When FeCr2V3(PO4)6 (P1) is calculated with r2SCAN+U shifted to the HSE06 gap, the n(589 nm) at 51° from c is 1.88, the 589 nm refractive index along an indicatrix axis inclined at 57° to b is 1.89 and the 589 nm refractive index along an indicatrix axis inclined at 35° to b is 1.96.
We ran r2SCAN+rVV10 shifted to the HSE06 gap on C16H11BrCl2O2 (P-1) and found that its 589 nm refractive index along an indicatrix axis inclined at 6° to a is 1.65, its n(589 nm) at 33° from c is 2.05 and its 589 nm refractive index along an indicatrix axis inclined at 30° to b is 2.15.
When Ga3InO6 (P-1) is calculated with r2SCAN shifted to the HSE06 gap, the 589 nm refractive index along an indicatrix axis inclined at 22° to b is 1.90, the n(589 nm) at 38° from c is 1.91 and the refractive index na at 589 nm is 1.93.
We ran r2SCAN shifted to the HSE06 gap on CrAlMgS4 (Imma) and found that its refractive index na at 589 nm is 2.54, its refractive index for 589 nm light polarised parallel to the b-axis is 2.63 and its real part of the refractive index for E ∥ c at 589 nm is 2.57.
When KNaGeO3 (Pna21) is calculated with r2SCAN shifted to the HSE06 gap, the refractive index na at 589 nm is 1.65, the refractive index for 589 nm light polarised parallel to the b-axis is 1.68 and the real part of the refractive index for E ∥ c at 589 nm is 1.63.
When Cr2MoSi6 (C222) is calculated with r2SCAN shifted to the HSE06 gap, the refractive index na at 589 nm is 6.90, the refractive index for 589 nm light polarised parallel to the b-axis is 7.13 and the real part of the refractive index for E ∥ c at 589 nm is 5.15.
When K3Y2TiS6 (C2/m) is calculated with r2SCAN shifted to the HSE06 gap, the refractive index (589 nm, nearly ⊥ ab plane) is 2.11, the refractive index for 589 nm light polarised parallel to the b-axis is 2.26 and the 589 nm refractive index along an indicatrix axis inclined at 7° to a is 2.29.
When FeO (C2/c) is calculated with r2SCAN+U shifted to the HSE06 gap, the 589 nm refractive index along an indicatrix axis inclined at 9° to a is 2.22, the refractive index for 589 nm light polarised parallel to the b-axis is 2.27 and the refractive index (589 nm, nearly ⊥ ab plane) is 2.29. Measurements on FeO (wüstite, Fm-3m) find a refractive index of 2.32 (at 589 nm).
When CoH10As4O16 (P-1) is calculated with r2SCAN+U+rVV10 shifted to the HSE06 gap, the n(589 nm) at 43° from c is 1.64, the 589 nm refractive index along an indicatrix axis inclined at 28° to b is 1.69 and the 589 nm refractive index along an indicatrix axis inclined at 33° to a is 1.71.
When WCoYNaO6 (P2_1) is calculated with r2SCAN+U shifted to the HSE06 gap, the refractive index (589 nm, nearly ⊥ ab plane) is 2.15, the 589 nm refractive index along an indicatrix axis inclined at 9° to a is 2.19 and the refractive index for 589 nm light polarised parallel to the b-axis is 2.22.
We ran r2SCAN shifted to the HSE06 gap on AuAgK2F6 (I4/mmm) and found that its ordinary index no at 589 nm (E ⊥ c) is 0.77 and its real part of the refractive index for E ∥ c at 589 nm is 1.75.
We ran r2SCAN shifted to the HSE06 gap on ScSbO4 (Cmmm) and found that its refractive index na at 589 nm is 2.00, its refractive index for 589 nm light polarised parallel to the b-axis is 1.91 and its real part of the refractive index for E ∥ c at 589 nm is 2.05.
When Mn2NaKCl6 (C2/c) is calculated with r2SCAN+U+rVV10 shifted to the HSE06 gap, the 589 nm refractive index along an indicatrix axis inclined at 23° to a is 1.63, the refractive index for 589 nm light polarised parallel to the b-axis is 1.64 and the n(589 nm) at 31° from c is 1.65.
We ran r2SCAN+rVV10 shifted to the HSE06 gap on C8H11ClN4S (P-1) and found that its refractive index nearly perpendicular to (100) at a wavelength of 589 nm is 1.57, its 589 nm refractive index along an indicatrix axis inclined at 19° to b is 1.93 and its n(589 nm) at 39° from c is 2.15.
When RbSmC2O6 (C2/c) is calculated with r2SCAN shifted to the HSE06 gap, the n(589 nm) at 21° from c is 1.58, the refractive index for 589 nm light polarised parallel to the b-axis is 1.69 and the 589 nm refractive index along an indicatrix axis inclined at 43° to a is 1.70.
When Ti4La4BaO15 (P3c1) is calculated with r2SCAN shifted to the HSE06 gap, the ordinary index no at 589 nm (E ⊥ c) is 2.31 and the real part of the refractive index for E ∥ c at 589 nm is 2.18.
When SrS2 (C2/c) is calculated with r2SCAN+rVV10 shifted to the HSE06 gap, the n(589 nm, E ⊥ ab) is 2.06, the refractive index for 589 nm light polarised parallel to the b-axis is 2.25 and the refractive index na at 589 nm is 2.70.
When VMg14CaO16 (Pmmm) is calculated with r2SCAN+U shifted to the HSE06 gap, the refractive index na at 589 nm is 1.78, the refractive index for 589 nm light polarised parallel to the b-axis is 1.76 and the real part of the refractive index for E ∥ c at 589 nm is 1.78.
We ran r2SCAN shifted to the HSE06 gap + spin-orbit coupling on Bi3SCl7 (P3m1) and found that its ordinary index no at 589 nm (E ⊥ c) is 2.50 and its real part of the refractive index for E ∥ c at 589 nm is 2.34.
We ran r2SCAN shifted to the HSE06 gap + spin-orbit coupling on NpRbO4 (P2_1/c) and found that its 589 nm refractive index along an indicatrix axis inclined at 24° to a is 2.01, its refractive index for 589 nm light polarised parallel to the b-axis is 2.04 and its n(589 nm) at 25° from c is 2.11.
We ran r2SCAN shifted to the HSE06 gap on Re3Ba5O15Br (P6_3cm) and found that its ordinary index no at 589 nm (E ⊥ c) is 2.11 and its real part of the refractive index for E ∥ c at 589 nm is 2.02.
We ran r2SCAN shifted to the HSE06 gap on Ba3NiON2 (P4/mmm) and found that its ordinary index no at 589 nm (E ⊥ c) is 2.91 and its real part of the refractive index for E ∥ c at 589 nm is 3.21.
When rhombohedral In2ZnS4 is calculated with r2SCAN+rVV10 shifted to the HSE06 gap, the ordinary index no at 589 nm (E ⊥ c) is 2.65 and the real part of the refractive index for E ∥ c at 589 nm is 3.09. When it is measured, the refractive index is 2.5 (single crystal, at 480 nm, interference fringes at 10 micrometre wavelength).
We ran r2SCAN+rVV10 shifted to the HSE06 gap on C10H28Cl4P4Si (P-1) and found that its 589 nm refractive index along an indicatrix axis inclined at 29° to b is 1.73, its 589 nm refractive index along an indicatrix axis inclined at 32° to a is 1.76 and its n(589 nm) at 29° from c is 1.78.
We ran r2SCAN+rVV10 shifted to the HSE06 gap on BaTcO4Br (C2/m) and found that its refractive index for 589 nm light polarised parallel to the b-axis is 2.00, its refractive index (589 nm, nearly ⊥ ab plane) is 2.04 and its 589 nm refractive index along an indicatrix axis inclined at 3° to a is 2.10.
When C10H18BF3NO3PS (P-1) is calculated with r2SCAN+rVV10 shifted to the HSE06 gap, the 589 nm refractive index along an indicatrix axis inclined at 23° to a is 1.55, the 589 nm refractive index along an indicatrix axis inclined at 17° to b is 1.72 and the n(589 nm) at 44° from c is 1.75.
We ran r2SCAN shifted to the HSE06 gap on TiMg2Y3S8 (R-3m) and found that its ordinary index no at 589 nm (E ⊥ c) is 2.35 and its real part of the refractive index for E ∥ c at 589 nm is 2.51.
We ran r2SCAN shifted to the HSE06 gap + spin-orbit coupling on TlMgAlCl6 (P312) and found that its ordinary index no at 589 nm (E ⊥ c) is 1.80 and its real part of the refractive index for E ∥ c at 589 nm is 1.83.
When InScSr2S5 (Cmc2_1) is calculated with r2SCAN shifted to the HSE06 gap, the refractive index na at 589 nm is 2.49, the refractive index for 589 nm light polarised parallel to the b-axis is 2.45 and the real part of the refractive index for E ∥ c at 589 nm is 2.48.
We ran r2SCAN+rVV10 shifted to the HSE06 gap on GeNTe (Cm) and found that its n(589 nm, E ⊥ ab) is 2.68, its refractive index na at 589 nm is 3.36 and its refractive index for 589 nm light polarised parallel to the b-axis is 3.36.
When K2Y2PaSe6 (C2/m) is calculated with r2SCAN+rVV10 shifted to the HSE06 gap, the n(589 nm, E ⊥ ab) is 2.16, the refractive index for 589 nm light polarised parallel to the b-axis is 2.49 and the refractive index na at 589 nm is 2.50.
When MgCaSrSbAs (Cmc2_1) is calculated with r2SCAN+rVV10 shifted to the HSE06 gap, the refractive index na at 589 nm is 3.40, the refractive index for 589 nm light polarised parallel to the b-axis is 3.52 and the real part of the refractive index for E ∥ c at 589 nm is 3.50.